Ti4Nb4Ru (Fmmm) by DFT (r2SCAN) => average volume per atom 17 A^3/atom
Ba2MnGaS5 (Cmc21) by r²SCAN+rVV10 => average volume per atom 24 A^3/atom
Mg2Ni2Si3 (C2/m), at p = 2 GPa by DFT (PBEsol) => average volume per atom 14 A^3/atom
Cu4CoS4 (I-42m) by DFT (r2SCAN) => average volume per atom 16 A^3/atom
LaCuAl (C2/m) by DFT (r2SCAN) => average volume per atom 22 A^3/atom
BaMnS3 (P63/mmc) by DFT (r2SCAN) => average volume per atom 22 A^3/atom
FeSi2 (Cmce), at p = 4 GPa by DFT (PBEsol) => average volume per atom 12 A^3/atom; vs experiment: FeSi2 (Cmce) at ambient pressure: volume 12.54 Å³/atom (diffraction)
CuSbSF2 (Cmcm) by vdW-DF-cx (remark: doubtful: it relaxed to a cell whose proportions differ from the given one's by over 8%) => average volume per atom 17 A^3/atom
MoTiSiC3 (P3m1) by hybrid DFT (HSE06) => average volume per atom 12 A^3/atom
Ba2Pt6SnB (R-3m) by DFT (r2SCAN) => average volume per atom 20 A^3/atom
LuSiNO2 (Imma) by hybrid DFT (HSE06) => average volume per atom 9 A^3/atom
CuPt-ordered GaP0.5As0.5 (R3m) by TM => average volume per atom 21 A^3/atom
Sr2PbGe3Sb3As (Cm) by MACE-MPA-0 (machine-learned potential) => average volume per atom 30 A^3/atom
UCo (Fd-3m) by DFT (r2SCAN) => average volume per atom 15 A^3/atom; vs experiment: UCo (I213): volume 16.05 Å³/atom (diffraction)
InAlO2 (P63/mmc) by MS0 => average volume per atom 12 A^3/atom
FrAu (Pm-3m) by DFT (r2SCAN) => average volume per atom 41 A^3/atom